{"formula": "barium hydride chloride (001) deposited on gallium arsenide (110)", "xc": "r2SCAN+rVV10 with HSE06 band edges", "VBO (BaHCl − GaAs) [eV]": -1.34, "CBO (BaHCl − GaAs) [eV]": 1.79}
{"formula": "Ba5BiO2Sb", "sg": "P4/mmm", "xc": "r2SCAN meta-GGA", "r2SCAN band gap without spin-orbit coupling [eV]": 0.59}
{"formula": "rock-salt ZnS", "sg": "Fm-3m", "xc": "GGA-PBEsol", "mean atomic volume [Å³ per atom]": 15.8, "measured": "ZnS (8-layer polytype, P63mc): volume 19.71 Å³/atom (diffraction)"}
{"formula": "C3H4KN7O", "sg": "P21", "xc": "HSE06 hybrid DFT", "theoretical minimum direct band gap [eV]": 5.34, "theoretical SOC-corrected band gap [eV]": 5.26}
{"formula": "Cr2O6Re", "sg": "P42/mnm", "xc": "HSE06 hybrid DFT", "ε∞": 6.76, "n": 2.60, "optical anisotropy Δn": 0.171, "reflectivity below the band gap": 0.197, "αel [Å³ per formula unit]": 14.5}
{"formula": "HfMnO6Ta", "sg": "P42nm", "xc": "r2SCAN+U", "paramagnetic Curie temperature θp [K]": -24}
{"formula": "CaIn2O6Zr", "sg": "R3", "xc": "r2SCAN meta-GGA", "Ca-site Vzz [×10²¹ V/m²]": 2.40, "EFG asymmetry parameter η at the Ca site": 0.00, "absolute value of eQV_zz/h at the calcium nucleus [MHz]": 2.37, "highest-frequency Ca NQR line [MHz]": 0.508, "Zr-site Vzz [×10²¹ V/m²]": 5.39, "EFG asymmetry parameter η at the Zr site": 0.00}
{"formula": "beta-Ca3N2", "xc": "r2SCAN meta-GGA", "⟨V_Bader⟩(Ca) [Å^3]": 14.4, "⟨V_Bader⟩(N) [Å^3]": 23.7}